Computed values

compound & symmetry & case & method & volume [Å^3/atom] & lab value \\
\hline
NbGa & Cmcm & biaxially strained by -0.5% in the (010) plane & SevenNet-0 (machine-learned potential) & 16.6 & - \\
Cs$_{4}$KBiTaO$_{3}$ & Cmc2$_{1}$ & - & r2SCAN+rVV10 & 38.1 & - \\
Si2Se & Pmmn & - & r2SCAN+rVV10 & 22.1 & - \\
Eu$_{3}$InO & Pm$\bar{3}$m & - & r2SCAN & 25.6 & - \\
RbK2NaBr4 & P2/m & +3% biaxial strain in the (001) plane & r2SCAN & 36.2 & - \\
VNi$_{4}$Rh$_{2}$ & P1 & - & r2SCAN & 11.8 & - \\
ZnVO(SeO$_{3}$)$_{2}$ & P2$_{1}$/c & - & r2SCAN+U & 14.1 & volume = 14.12 Å³/atom (293 K, diffraction) \\
In$_{2}$Ga$_{7}$Sn & Cmmm & - & r2SCAN & 22.0 & - \\
Ti$_{2}$TaRe$_{3}$ & P3m1 & - & r2SCAN & 15.4 & - \\
Z-phase NbCrN & - & - & HSE12s & 10.8 & volume = 11.36 Å³/atom (diffraction) \\
AgZnF$_{3}$ & Pm$\bar{3}$m & - & LDA & 12.0 & volume = 11.77 Å³/atom (diffraction) \\
Cu$_{2}$HfTeSe$_{2}$ & C2/m & - & r2SCAN & 21.9 & - \\
Pb2STe & R3m & -0.5% biaxial strain in the (0001) plane & r2SCAN & 30.4 & - \\
FeSn2(CN)6 & P-3 & - & r2SCAN+rVV10 & 15.3 & - \\
Mg$_{2}$HgZn$_{2}$Se$_{5}$ & I$\bar{4}$m2 & - & PET-OMat-S+D3(BJ) (machine-learned potential) & 25.2 & - \\
Na$_{2}$LiMgH$_{5}$ & Cmc2$_{1}$ & - & r2SCAN & 11.7 & - \\
L12 TiZn$_{3}$ & - & - & PET-OMAD-S (machine-learned potential) & 14.3 & volume = 15.20 Å³/atom (diffraction) \\
D0a TaNi$_{3}$ & - & [100] axis strained uniaxially by -2% & EAM (force field) & 11.8 & unstrained TaNi3 (Pmmn): volume = 12.22 Å³/atom (diffraction) \\
MgTa2C & R-3m & - & r2SCAN & 15.7 & - \\
CrCo$_{7}$ & P$\bar{6}$m2 & - & MACE-MPA-0 (machine-learned potential) & 10.8 & - \\
rhenium triboride & R$\bar{3}$m & - & r2SCAN & 9.1 & - \\
germanium monoselenide & P6$_{3}$mc & - & r2SCAN+rVV10 & 25.2 & GeSe (Pnma): volume = 22.57 Å³/atom (diffraction) \\
BaTe3 & P-421m & - & PBEsol & 32.9 & - \\
defect chalcopyrite cadmium aluminum selenide & - & - & r2SCAN & 26.1 & volume = 25.20 Å³/atom (diffraction) \\